Computed values

When NiWO₄ in P2/c is calculated with r²SCAN+DMFT at 600 K, paramagnetic, the maximum DMFT instantaneous local moment √⟨m_z²⟩ is 1.90 Bohr magnetons, the largest long-lived local moment of the paramagnet along a single axis from dynamical mean-field theory is 1.85 Bohr magnetons and the paramagnetic bandgap E_g calculated with DMFT is 3.6 eV. When NiWO4 (P2/c) is measured, the band gap is 3.0 eV (monoclinic wolframite, powder, 300 K, optical absorption).